{"compound": "Al1 Co2 Fe1", "space_group": "P4/mmm, no. 123", "method": "DFT-r2SCAN", "m(Co) [μB]": 1.30, "m(Fe) [μB]": 2.97, "m(Al) [μB]": -0.10, "measured": "CoFe0.5Al0.5 (Pm-3m): ordered moment 1.28 μB (film, 10 nm, for Co, 300 K, XMCD sum rules), ordered moment 2.68 μB (film, 10 nm, for Fe, 300 K, XMCD sum rules)"}
{"compound": "CaCu5-type lanthanum pentanickel", "method": "DFT-r2SCAN", "m(La) [μB]": -0.08}
{"compound": "Co1 Pd1 Sb6", "space_group": "C2/m, no. 12", "method": "r2SCAN+rVV10", "m(Co) [μB]": 0.32, "m(Pd) [μB]": 0.03}
{"compound": "Ca1 F8 Na2 Np1", "space_group": "I-4m2, no. 119", "method": "r2SCAN+U", "m(Np) [μB]": 2.64}
{"compound": "Fe6 Ge1 Ti1", "space_group": "P4/mmm, no. 123", "method": "DFT-r2SCAN", "m(Ti) [μB]": -0.96, "m(Ge) [μB]": -0.07}
{"compound": "Be1 Ca1 N4 Pu2", "space_group": "Cmcm, no. 63", "method": "DFT-r2SCAN", "m(Pu) [μB]": 3.60}
{"compound": "K4CeAc3S8", "space_group": "R-3m", "method": "r2SCAN+rVV10", "m(Ce) [μB]": 1.00}
{"compound": "Ni3 Pt1", "space_group": "Pmm2, no. 25", "method": "DFT-r2SCAN", "m(Pt) [μB]": 0.36}
{"compound": "Fe1 Ir1 Ta1 Ti1", "space_group": "F-43m, no. 216", "method": "DFT-r2SCAN", "m(Ti) [μB]": -0.20, "m(Ta) [μB]": -0.13, "m(Fe) [μB]": 2.08, "m(Ir) [μB]": 0.19}
{"compound": "B2 Ba1 O6 Sc1", "space_group": "R-3, no. 148", "method": "DFT-r2SCAN", "m(O) [μB]": 0.12}
{"compound": "C17H13ClCuN4O4", "space_group": "P-1, no. 2", "method": "r2SCAN+rVV10", "m(Cu) [μB]": 0.65}
{"compound": "EuAgSeF", "space_group": "P4/nmm", "method": "DFT-r2SCAN", "m(Eu) [μB]": 6.73}
{"compound": "UOSeI", "space_group": "R3m", "method": "r2SCAN+rVV10", "m(U) [μB]": 1.00, "m(O) [μB]": -0.06, "m(Se) [μB]": -0.13}
{"compound": "Fe5 Mo1 Pt6", "space_group": "Immm, no. 71", "method": "DFT-r2SCAN", "m(Mo) [μB]": -0.97}
{"compound": "Na2 O6 Rh2 Zn1", "space_group": "C2/m, no. 12", "method": "DFT-r2SCAN", "m(Zn) [μB]": 0.04, "m(Rh) [μB]": 0.51}
{"compound": "F1 N1 Ni1", "space_group": "P-3m1, no. 164", "method": "r2SCAN+rVV10", "m(Ni) [μB]": 1.21, "m(N) [μB]": -0.12, "m(F) [μB]": 0.09}